When holes in Sr4BiAsO in I4mm is calculated with r²SCAN + SOC, the S (300 K, doping 1e+18 cm⁻³) is 449 μV/K, the S (300 K, doping 1e+19 cm⁻³) is 253 μV/K, the S (300 K, doping 1e+20 cm⁻³) is 76 μV/K and the S (300 K, doping 1e+21 cm⁻³) is 26 μV/K.
When the H interstitial (H_{i}) in MgBeS2 (magnesium beryllium sulfide) in No. 122 is calculated with hybrid DFT (HSE06), the charge-state transition level (+1/-1) referenced to the VBM is 2.36 eV and the charge-state transition level (+1/-1) under the CBM is 1.82 eV.
We ran DFT (r2SCAN) on Hf4CuInC2 in P-6m2 and found that its bare intraband plasma frequency ħω_p is 3.56 eV, its lowest bare plasma energy over all polarisations is 1.85 eV, its position of the lowest plasmon resonance is 15.20 eV, its plasmonic figure of merit −ε′/ε″ at 633 nm is 0.11, its solar absorptance of an opaque sample is 46 % and its visible transmittance T_vis at a film thickness of 10 nm is 39 %.
When a Sn monovacancy (V_{Sn}) in Cu2CdSnS4 (copper cadmium tin sulfide) in No. 31 (in the growth limit that most favours this defect) is calculated with r²SCAN with HSE06 band edges, the defect formation energy at the valence band maximum (q = 0) is 3.35 eV.
When D03-ordered triiron aluminide is calculated with hybrid DFT (HSE06) (remark: doubtful: the run may have ended in a false, metastable or unconverged electronic or spin state), the softest optical mode frequency at q = 0 (negative if unstable) is 175.2 cm^-1.
When LaMoO4F (lanthanum fluoride molybdate) in No. 12 is calculated with DFT (r2SCAN), the C46 is -0.1 GPa.
When spinel magnesium chromite is calculated with hybrid DFT (HSE06), the theoretical minimum direct band gap is 4.74 eV. Experiment gives MgCr2O4 (Fd-3m) a band gap of 3.1 eV (nanostructure).
When BaRhBiSb in Cmcm is calculated with r²SCAN+rVV10, the real relative permittivity (n² − k²) at 633 nm is -1.1 and the Im(ε) at 633 nm is 14.
When Ag5IO6 (silver orthoperiodate) in No. 167 is calculated with r²SCANh, the theoretical minimum direct band gap is 1.04 eV. Experimentally, it has a band gap of 1.4 eV (optical).
We ran r²SCAN + SOC on RbMgPO4 (rubidium magnesium phosphate) in No. 33 and found that its VB spin splitting is 0.00 meV and its spin-orbit-induced spin splitting in the conduction band is 0.00 meV.
We ran r²SCAN+rVV10 on LaAgSe2 (lanthanum silver selenide) in No. 166 and found that its energy separation between the two highest valence bands is 0.18 eV.
We ran DFT (r2SCAN) on Ba3Au2Sn7 in Cmmm and found that its Sn 5p orbital occupancy per atom is 2.9 and its mean energy of the filled tin 5p states measured from the Fermi level is -2.40 eV.